Calculated properties

| Compound | Space group | Case | Method | Result | lab value |
|---|---|---|---|---|---|
| rock-salt SrTe | Fm-3m | -3% uniaxial strain along [001] | GW (G₀W₀@PBE) | calculated energy band gap 2.57 eV | unstrained SrTe (Fm-3m): smallest direct gap = 3.6 eV (optical spectroscopy) |
| IrMgSi | Pnma | - | DFT-r2SCAN | density ρ 8.81 g cm⁻³; cohesive energy 5.26 eV/atom; DOS at the Fermi level 0.35 per eV per atom | - |